Formula & Space group & System & Functional & Remark & Result & experiment \\
\hline
Ca₃TeO₆ (calcium orthotellurate) & R3̄, no. 148 & at 300 K & DFT (r2SCAN) & - & lattice thermal conductivity 8.9 W/(m K); isotopically pure lattice thermal conductivity 9.0 W/(m K); lattice thermal conductivity in 100 nm grains 5.2 W/(m K); lattice thermal diffusivity 3.9 mm²/s; isochoric heat capacity 2.27 MJ/(m³ K); heat capacity weighted anharmonic linewidth percent of frequency 1.4 & - \\
Cs2SeBr4Cl2 & I4/mmm & at 300 K & r2SCAN+rVV10 & - & lattice thermal conductivity (a) 0.58 W/(m K); lattice thermal conductivity (b) 0.58 W/(m K); lattice thermal conductivity (c) 0.82 W/(m K) & - \\
SnGaBa₂P & P2₁/m, no. 11 & at 600 K & r2SCAN+rVV10 & - & lattice thermal conductivity 1.1 W/(m K); isotopically pure lattice thermal conductivity 1.1 W/(m K); lattice thermal conductivity in 100 nm grains 0.90 W/(m K); lattice thermal diffusivity 0.94 mm²/s; isochoric heat capacity 1.19 MJ/(m³ K); heat capacity weighted anharmonic linewidth percent of frequency 3.4 & - \\
AlNdBa₂O₅ & P2₁, no. 4 & at 300 K & DFT (r2SCAN) & - & lattice thermal conductivity (a) 0.96 W/(m K); lattice thermal conductivity (b) 1.0 W/(m K); lattice thermal conductivity (c) 0.91 W/(m K) & - \\
ZnBa₂AsN & P2₁/m, no. 11 & at 600 K & r2SCAN+rVV10 & - & lattice thermal conductivity (a) 1.1 W/(m K); lattice thermal conductivity (b) 1.7 W/(m K); lattice thermal conductivity (c) 0.98 W/(m K) & - \\
Sr2GaTaO6 & C2/m & at 300 K & DFT (r2SCAN) & - & lattice thermal conductivity (a) 4.3 W/(m K); lattice thermal conductivity (b) 4.6 W/(m K); lattice thermal conductivity (c) 4.9 W/(m K) & - \\
Cd2Sn2As3P & C2 & at 600 K & r2SCAN+rVV10 & - & lattice thermal conductivity (a) 3.7 W/(m K); lattice thermal conductivity (b) 3.5 W/(m K); lattice thermal conductivity (c) 3.4 W/(m K) & - \\
HfMnBa₂Se₅ & Cmc2₁, no. 36 & at 300 K & r2SCAN+rVV10 & - & lattice thermal conductivity 1.2 W/(m K); isotopically pure lattice thermal conductivity 1.2 W/(m K); lattice thermal conductivity in 100 nm grains 0.93 W/(m K); lattice thermal diffusivity 0.84 mm²/s; isochoric heat capacity 1.43 MJ/(m³ K); heat capacity weighted anharmonic linewidth percent of frequency 2.6 & - \\
Sr2SnO4 & Pbam & at 600 K & DFT (r2SCAN) & - & lattice thermal conductivity 4.4 W/(m K); isotopically pure lattice thermal conductivity 4.4 W/(m K); lattice thermal conductivity in 100 nm grains 3.2 W/(m K); lattice thermal diffusivity 1.6 mm²/s; isochoric heat capacity 2.66 MJ/(m³ K); heat capacity weighted anharmonic linewidth percent of frequency 4.6 & - \\
Al₂MgGeN₄ & I4̄2m, no. 121 & at 300 K & DFT (r2SCAN) & - & lattice thermal conductivity (a) 94 W/(m K); lattice thermal conductivity (b) 94 W/(m K); lattice thermal conductivity (c) 90 W/(m K) & - \\
BaMgO2 & Cmcm & at 600 K & DFT (r2SCAN) & - & lattice thermal conductivity (a) 3.9 W/(m K); lattice thermal conductivity (b) 2.5 W/(m K); lattice thermal conductivity (c) 3.3 W/(m K) & - \\
In₂CuAgS₄ & I4̄, no. 82 & at 300 K & DFT (r2SCAN) & - & lattice thermal conductivity (a) 2.5 W/(m K); lattice thermal conductivity (b) 2.5 W/(m K); lattice thermal conductivity (c) 2.5 W/(m K) & - \\
CrVO4-type thallium(III) phosphate & - & at 300 K & DFT (r2SCAN) & - & lattice thermal conductivity 3.0 W/(m K); isotopically pure lattice thermal conductivity 3.0 W/(m K); lattice thermal conductivity in 100 nm grains 2.4 W/(m K); lattice thermal diffusivity 1.4 mm²/s; isochoric heat capacity 2.17 MJ/(m³ K); heat capacity weighted anharmonic linewidth percent of frequency 3.4 & - \\
Al₂Ga₂Bi₂O₉ & Pbam, no. 55 & at 600 K & DFT (r2SCAN) & - & lattice thermal conductivity 3.3 W/(m K); isotopically pure lattice thermal conductivity 3.3 W/(m K); lattice thermal conductivity in 100 nm grains 2.5 W/(m K); lattice thermal diffusivity 1.1 mm²/s; isochoric heat capacity 3.01 MJ/(m³ K); heat capacity weighted anharmonic linewidth percent of frequency 3.7 & - \\
MnTe₂S₆ & C2/m, no. 12 & at 600 K & r2SCAN+rVV10 & - & lattice thermal conductivity 1.7 W/(m K); isotopically pure lattice thermal conductivity 1.7 W/(m K); lattice thermal conductivity in 100 nm grains 1.5 W/(m K); lattice thermal diffusivity 0.96 mm²/s; isochoric heat capacity 1.77 MJ/(m³ K); heat capacity weighted anharmonic linewidth percent of frequency 7.7 & - \\
Cr₂Ba₃S₆ & R3̄c, no. 167 & at 300 K & DFT (r2SCAN) & - & lattice thermal conductivity (a) 1.8 W/(m K); lattice thermal conductivity (b) 1.8 W/(m K); lattice thermal conductivity (c) 2.9 W/(m K) & - \\
wurtzite indium phosphide & P6₃mc, no. 186 & at 600 K & r2SCAN+rVV10 & - & lattice thermal conductivity 21 W/(m K); isotopically pure lattice thermal conductivity 21 W/(m K); lattice thermal conductivity in 100 nm grains 8.3 W/(m K); lattice thermal diffusivity 13 mm²/s; isochoric heat capacity 1.58 MJ/(m³ K); heat capacity weighted anharmonic linewidth percent of frequency 0.80 & - \\
Bi₂ErO₄Br & P4/mmm, no. 123 & at 300 K & DFT (r2SCAN) & - & lattice thermal conductivity 6.6 W/(m K); isotopically pure lattice thermal conductivity 6.6 W/(m K); lattice thermal conductivity in 100 nm grains 4.7 W/(m K); lattice thermal diffusivity 3.2 mm²/s; isochoric heat capacity 2.06 MJ/(m³ K); heat capacity weighted anharmonic linewidth percent of frequency 2.8 & - \\
CuErBaS₃ & Cmcm, no. 63 & at 600 K & DFT (r2SCAN) & - & lattice thermal conductivity (a) 1.9 W/(m K); lattice thermal conductivity (b) 0.93 W/(m K); lattice thermal conductivity (c) 1.2 W/(m K) & - \\
BaMg3(CO3)4 & R32 & at 300 K & DFT (r2SCAN) & - & lattice thermal conductivity (a) 2.7 W/(m K); lattice thermal conductivity (b) 2.7 W/(m K); lattice thermal conductivity (c) 2.4 W/(m K) & - \\
Sn₂PtRuNb₂ & I4̄2d, no. 122 & at 300 K & DFT (r2SCAN) & - & lattice thermal conductivity (a) 12 W/(m K); lattice thermal conductivity (b) 12 W/(m K); lattice thermal conductivity (c) 12 W/(m K) & - \\
monoclinic silicon arsenide & C2/m, no. 12 & at 600 K & r2SCAN+rVV10 & - & lattice thermal conductivity 12 W/(m K); isotopically pure lattice thermal conductivity 12 W/(m K); lattice thermal conductivity in 100 nm grains 6.3 W/(m K); lattice thermal diffusivity 6.7 mm²/s; isochoric heat capacity 1.74 MJ/(m³ K); heat capacity weighted anharmonic linewidth percent of frequency 0.87 & - \\
stibnite antimony sulfide & Pnma, no. 62 & at 300 K & r2SCAN+rVV10 & - & lattice thermal conductivity 1.4 W/(m K); isotopically pure lattice thermal conductivity 1.4 W/(m K); lattice thermal conductivity in 100 nm grains 1.1 W/(m K); lattice thermal diffusivity 0.87 mm²/s; isochoric heat capacity 1.57 MJ/(m³ K); heat capacity weighted anharmonic linewidth percent of frequency 6.2 & thermal conductivity 1.3 W/(m K) (300 K) \\
NiGeSe₃ & C2/m, no. 12 & at 300 K & r2SCAN+rVV10 & - & lattice thermal conductivity 7.8 W/(m K); isotopically pure lattice thermal conductivity 8.2 W/(m K); lattice thermal conductivity in 100 nm grains 5.3 W/(m K); lattice thermal diffusivity 4.7 mm²/s; isochoric heat capacity 1.66 MJ/(m³ K); heat capacity weighted anharmonic linewidth percent of frequency 0.91 & - \\
Ca3Ir(CN)3 & P63/m & at 300 K & DFT (r2SCAN) & - & lattice thermal conductivity (a) 1.7 W/(m K); lattice thermal conductivity (b) 1.7 W/(m K); lattice thermal conductivity (c) 3.3 W/(m K) & - \\
Al₂TeSe₂ & I4₁md, no. 109 & at 600 K & r2SCAN+rVV10 & - & lattice thermal conductivity 1.8 W/(m K); isotopically pure lattice thermal conductivity 1.8 W/(m K); lattice thermal conductivity in 100 nm grains 1.1 W/(m K); lattice thermal diffusivity 1.2 mm²/s; isochoric heat capacity 1.43 MJ/(m³ K); heat capacity weighted anharmonic linewidth percent of frequency 2.6 & - \\
W₂InCuO₈ & C2/c, no. 15 & at 600 K & DFT (r2SCAN) & - & lattice thermal conductivity (a) 1.7 W/(m K); lattice thermal conductivity (b) 1.3 W/(m K); lattice thermal conductivity (c) 2.6 W/(m K) & - \\
ScPSe4 & C2/m & at 300 K & r2SCAN+rVV10 & - & lattice thermal conductivity (a) 3.1 W/(m K); lattice thermal conductivity (b) 1.7 W/(m K); lattice thermal conductivity (c) 0.71 W/(m K) & - \\
AuSbSe & Cm, no. 8 & at 300 K & r2SCAN+rVV10 & metallic, and in good metals electrons carry most of the heat; the lattice part leaves out scattering by electrons, so may be too high & lattice thermal conductivity 4.8 W/(m K); isotopically pure lattice thermal conductivity 4.9 W/(m K); lattice thermal conductivity in 100 nm grains 3.4 W/(m K); lattice thermal diffusivity 2.9 mm²/s; isochoric heat capacity 1.65 MJ/(m³ K); heat capacity weighted anharmonic linewidth percent of frequency 1.2 & - \\
M-type yttrium tantalate & - & at 300 K & DFT (r2SCAN) & - & lattice thermal conductivity (a) 6.4 W/(m K); lattice thermal conductivity (b) 4.4 W/(m K); lattice thermal conductivity (c) 6.3 W/(m K) & - \\
MgNb4O10 & P1 & at 600 K & DFT (r2SCAN) & - & lattice thermal conductivity (a) 3.3 W/(m K); lattice thermal conductivity (b) 3.5 W/(m K); lattice thermal conductivity (c) 2.9 W/(m K) & - \\
MoW₃Te₆Se₂ & P6̄m2, no. 187 & at 300 K & r2SCAN+rVV10 & - & lattice thermal conductivity 21 W/(m K); isotopically pure lattice thermal conductivity 23 W/(m K); lattice thermal conductivity in 100 nm grains 9.7 W/(m K); lattice thermal diffusivity 13 mm²/s; isochoric heat capacity 1.61 MJ/(m³ K); heat capacity weighted anharmonic linewidth percent of frequency 0.32 & - \\